DFT results

Calculations on TlCr5Se8 in C2/m with vdW-DF-cx yield an enthalpy of formation of -0.52 eV atom⁻¹.
With r2SCAN-L, we obtain for hexagonal MgZnSn intermetallic in P6_3/mmc, #194 (remark: doubtful) a DOS within ~0.2 eV of EF of 0.325 states/eV per atom.
Calculations on the (321) surface of Th3P4 in I-43d with r²SCAN yield a γ_surf of 1.27 J m-2.
With GGA-PBEsol, we obtain for tetragonal USiS in P4/nmm, #129 a bulk modulus K of 115 GPa.
With r2SCAN+rVV10, we obtain for amorphous In5Se95 (remark: a learned potential made the glass) a high-frequency dielectric constant ε∞ of 7.33 and a static dielectric constant (electronic + ionic) of 10.3.
Calculations on triclinic Sb3As5O14 in P-1, #2 with GGA-PBEsol yield a volume per atom of 13.7 A^3/atom.
Experiment gives YAl3(BO3)4 (R32) a C33 of 270.9 GPa (295 K, ultrasonic pulse-echo) and a C44 of 74.9 GPa (295 K, ultrasonic pulse-echo). Calculations on YAB (YAB) with vdW-DF3-opt2 yield an elastic tensor component C33 of 260 GPa, an elastic tensor component C44 of 69.6 GPa and an elastic tensor component C66 of 92.7 GPa.
With HSE06, we obtain for the (10-10) surface of BaSr2Ag6 in P6/mmm (14.2 Å film) (remark: doubtful: it includes the strain energy of another functional's geometry) a γ_surf of 0.62 J m-2.